DFT results

orthorhombic Ba3Zn10In in Immm, No. 71 by r2SCAN → electric field gradient (EFG) Vzz at indium nuclei -9.34 ×10²¹ V/m², electric field gradient asymmetry η at the indium nucleus 0.30, In NQCC (absolute value) 174 MHz, highest zero-field quadrupole resonance frequency of the In nuclei 28.8 MHz
hexagonal Pd2Ge(11-21) surface by RPBE (remark: on the second side of (11−21), next to Pd) → RPBE energy barrier for dissociative chemisorption of CH4(g) 1.17 eV, RPBE energy of the CH4 dissociation transition state relative to the gas-phase molecule and clean surface 1.17 eV, E_ads(dissociated CH4, adjacent fragments, RPBE) 0.86 eV
cubic K5Ba3Bi4Hf4O24 in P-43m, No. 215 by r2SCAN → cell volume per atom 14.4 Å3/atom
β-gallium selenide in P63/mmc, No. 194, ε_[1-100] = -1.5%, uniaxial by HSE06+D3 → lowest optical-branch frequency at the BZ center (negative for an imaginary mode) 11.68 1/cm
monoclinic Nb6V in C2/m, No. 12 by PBEsol → lowest optical-branch frequency at the BZ center (negative for an imaginary mode) 93.22 1/cm
monoclinic SrAl2TeO6 in C2/c, No. 15, at T = 300 K by r2SCAN → 50% quantile of the κL-weighted phonon frequency distribution for a 100 nm grain size 72 1/cm, 90% quantile of the κL-weighted phonon frequency distribution for a 100 nm grain size 276 1/cm
rhombohedral Ba4PaIr3O12 in R-3m, No. 166 by r2SCAN → density-of-states mass of conduction electrons 5.6 m_0, effective conduction band density of states (300 K) 3.4e+20 cm⁻³, energy of the next conduction band above the lowest one 1.06 eV, hole effective mass 2.1 m_0, m*_DOS,h 4.0 m_0, 300 K effective density of valence-band states NV 2e+20 cm⁻³
Sr2BiGaO6 in I4/m by r2SCAN (remark: has imaginary modes) → phonon ω_min (imaginary modes negative) -56 1/cm, highest phonon frequency ω_max 711 1/cm
ZrNbV2N4 in P4/mmm by r2SCAN → computed electronic band gap 0.00 eV
tetragonal Y2Pt3CuSn4 in P-4m2, No. 115 by r2SCAN → average imaginary part of the interband relative permittivity (800–2500 nm) 23
tetragonal Ti2VAg in P4/mmm, No. 123 by r2SCAN → incompressibility 114 GPa
rhombohedral La8AsSe4S3 in R-3m, No. 166 by r2SCAN+rVV10 → cell volume per atom 27.2 Å3/atom
tetragonal LaSnSe in I4/mmm, No. 139 by r2SCAN+rVV10 → maximum ρλ over the transport axes 116 ×10⁻¹⁶ Ω m²
Y3Ag4AlS8 in C2/m by r2SCAN+rVV10 → elastic stiffness C46 -0.3 GPa
triclinic NdFeGe2 in P-1, No. 2 by r2SCAN → largest sphere-integrated spin magnetic moment (4f moments omitted) 2.19 Bohr magnetons
tetragonal titanium monotelluride in P4/nmm, No. 129 by r2SCAN+D4 → cell volume per atom 22.9 Å3/atom [expt.: TiTe (P63/mmc): volume 20.34 Å³/atom (diffraction)]
orthorhombic CaHf2WO8 in Cmmm, No. 65 by r2SCAN → optical dielectric constant 4.72, phonon contribution to the static permittivity 35.6, optical index n 2.17, optical anisotropy Δn 0.089, below-bandgap Fresnel reflectance 0.136, electronic dipole polarizability 20.0 Å³ per formula unit
trigonal InTiNbO6 in P-31c, No. 163 by r2SCAN+SOC → valence-band spin splitting 0.00 meV, valence-band spin-splitting strength αv 0.00 eV Å, CB spin splitting 0.00 meV, SOC-induced spin-splitting parameter α (conduction band) 0.00 eV Å
rhombohedral AuSbSe2 in R-3m, No. 166 by PET-OMat-S (machine-learned potential) → incompressibility 38 GPa
Sc2RhPtAl4 in Amm2 by r2SCAN → maximum ρλ over the transport axes 16.8 ×10⁻¹⁶ Ω m²
rhombohedral CaNi3 in R-3m, No. 166 by r2SCAN → lowest optical-branch frequency at the BZ center (negative for an imaginary mode) 92.59 1/cm
In0.5Al0.0625Ga0.4375As/Al0.625Ga0.375As0.25Sb0.75 heterojunction, (001) orientation, at the in-plane lattice constant of InP by HSE06+SOC → conduction-band edge of the second layer above that of the first layer 0.897 eV, valence-band edge of the first layer above that of the second layer -0.437 eV, computed Eg(first layer) 0.742 eV, computed Eg(second layer) 1.20 eV
orthorhombic UPu2S5 in Pnma, No. 62 by r2SCAN → PDOS(EF) of uranium 6d orbitals per eV per atom of U 0.047, PDOS(EF) of uranium 5f orbitals per eV per atom of U 0.57, PDOS(EF) of plutonium 6d orbitals per eV per atom of Pu 0.068, PDOS(EF) of plutonium 5f orbitals per eV per atom of Pu 0.89, PDOS(EF) of sulfur 3p orbitals per eV per atom of S 0.025
Ti5Ru6Zn in Immm by r2SCAN → ⟨V_Bader⟩(Ti) 9.0 Å3, ⟨V_Bader⟩(Ru) 18.9 Å3, ⟨V_Bader⟩(Zn) 11.6 Å3